According to lab measurements, ZrO2 (P42/nmc, Z = 2, powder X-ray diffraction) has a volume of the conventional unit cell of 66.82 Å³.